{"compound": "Ho2Fe2Ge2N", "space_group": "C2/m", "method": "DFT-r2SCAN", "remark": "4f moments left out", "magnetic moment [μ_B/atom]": 0.00}
{"compound": "intermetallic Y8Pd2Zn", "space_group": "C2/m, no. 12", "method": "DFT-r2SCAN", "magnetization [T]": 0.017, "spin polarization at E_F [%]": -4}
{"compound": "intermetallic BaSr2Bi2", "space_group": "P-3m1, no. 164", "system": "p-type transport", "method": "r2SCAN + SOC", "remark": "The undoped crystal's own electrons and holes change the coefficient by 10 μV/K or more up to 10¹⁸ per cm³ at 900 K, and the second set's often at heavier doping and lower temperature too. Those values hang on the gap, and on giving electrons and holes the same relaxation time. r2SCAN usually makes a gap too narrow. HSE06 gives these bands a gap of 1.01 eV", "maximum PF/τ at 300 K with a Seebeck coefficient of at least 100 μV/K in magnitude [×10¹⁰ W/(m K² s)]": 5.4}
{"compound": "intermetallic Mg3Cu2In", "space_group": "P4/mmm, no. 123", "system": "-1.5% biaxial strain parallel to (001)", "method": "DFT-r2SCAN", "lowest optical phonon frequency at Γ (imaginary shown as negative) [1/cm]": 60.42}
{"compound": "Rh2O3(II)-type Ga2O3", "system": "+1% [001] uniaxial strain", "method": "DFT-PBEsol", "volume [Å^3/atom]": 9.5, "experiment": "unstrained Ga2O3 (C2/m): volume 10.44 Å³/atom (273 K, diffraction)"}
{"compound": "Y2CoIrGa", "space_group": "Imm2", "method": "r2SCAN + SOC", "orbital magnetic moment of yttrium with spins along the b axis [μ_B]": -0.002, "orbital magnetic moment of cobalt with spins along the b axis [μ_B]": 0.094, "orbital magnetic moment of yttrium with spins along c [μ_B]": -0.003, "orbital magnetic moment of cobalt with spins along c [μ_B]": 0.070}
{"compound": "CaMg2Al2N4 (calcium magnesium aluminum nitride)", "space_group": "Cm, no. 8", "method": "DFT-r2SCAN", "stiffness coefficient c46 [GPa]": 6.5}
{"compound": "Hf2SiP3", "space_group": "P-4m2, no. 115", "method": "DFT-r2SCAN", "V_zz at the Hf nucleus [×10²¹ V/m²]": -6.02, "EFG asymmetry parameter η at the Hf site": 0.41, "unsigned quadrupole coupling constant (QCC) of Hf [MHz]": 490, "Hf NQR frequency ν_NQR (highest line) [MHz]": 103, "V_zz at the Si nucleus [×10²¹ V/m²]": -8.22, "EFG asymmetry parameter η at the Si site": 0.00}
{"compound": "Y2IrSi2 (yttrium iridium silicide)", "space_group": "P4/mbm, no. 127", "method": "DFT-r2SCAN", "ΔH_f [eV/atom]": -1.03}
{"compound": "NaCrPuO6", "space_group": "P21/c", "method": "r2SCAN shifted to the HSE06 gap", "long-wavelength refractive index": 1.99, "electronic contribution to the dielectric constant": 3.97, "real refractive index (589 nm)": 2.07, "Δn (long-wavelength limit)": 0.280, "optical birefringence at 589 nm": 0.295, "Abbe number": 12}
{"compound": "CaMnC2O6", "space_group": "R-3, no. 148", "method": "r2SCAN+U", "maximum on-site magnetic moment [μ_B]": 4.30, "magnetization [T]": 0.00, "FM stabilisation energy against the most favourable competing order [meV per magnetic atom]": -2}
{"compound": "MgCoO3", "space_group": "P-1", "method": "r2SCAN+U", "stiffness coefficient c11 [GPa]": 343, "stiffness coefficient c12 [GPa]": 136, "stiffness coefficient c13 [GPa]": 106, "stiffness coefficient c22 [GPa]": 334, "stiffness coefficient c23 [GPa]": 110, "stiffness coefficient c33 [GPa]": 286}